First-principles data

1. cubic ZnS: PET-MAD-S 1.6 (machine-learned potential) direction-averaged lattice contribution to the thermal conductivity at 300 K 44.78 W m-1 K-1, mean phonon thermal conductivity κph at 300 K, excluding phonon-isotope scattering 52.03 W m-1 K-1 [expt.: thermal conductivity = 27 W/(m K) (300 K)]
2. LiGaGe-type LiZnSb: r2SCAN meta-GGA direction-averaged lattice contribution to the thermal conductivity at 300 K 2.182 W m-1 K-1, lattice thermal conductivity perpendicular to the c axis at 300 K 2.068 W m-1 K-1, lattice thermal conductivity parallel to c (300 K) 2.409 W m-1 K-1, mean phonon thermal conductivity κph at 300 K, excluding phonon-isotope scattering 2.193 W m-1 K-1
3. HgSnAsSb (space group I212121): DFT (PBEsol) (remark: doubtful; metallic, and in good metals electrons carry most of the heat; the lattice part leaves out scattering by electrons, so may be too high) direction-averaged lattice contribution to the thermal conductivity at 300 K 0.755 W m-1 K-1, mean phonon thermal conductivity κph at 300 K, excluding phonon-isotope scattering 0.757 W m-1 K-1
4. LiZrIrSn (space group F-43m): r2SCAN meta-GGA direction-averaged lattice contribution to the thermal conductivity at 300 K 11.53 W m-1 K-1, mean phonon thermal conductivity κph at 300 K, excluding phonon-isotope scattering 12.08 W m-1 K-1
5. Ga4Sb3As (space group P3m1): PET-OMAD-S (machine-learned potential) (remark: metallic, and in good metals electrons carry most of the heat; the lattice part leaves out scattering by electrons, so may be too high) direction-averaged lattice contribution to the thermal conductivity at 300 K 14.98 W m-1 K-1, lattice thermal conductivity perpendicular to the c axis at 300 K 15.97 W m-1 K-1, lattice thermal conductivity parallel to c (300 K) 13.00 W m-1 K-1, mean phonon thermal conductivity κph at 300 K, excluding phonon-isotope scattering 15.21 W m-1 K-1 [expt.: GaAs0.25Sb0.75 (alloy, F-43m): thermal conductivity = 0.058 W/(cm K) (ceramic, 300 K, total, hot pressed)]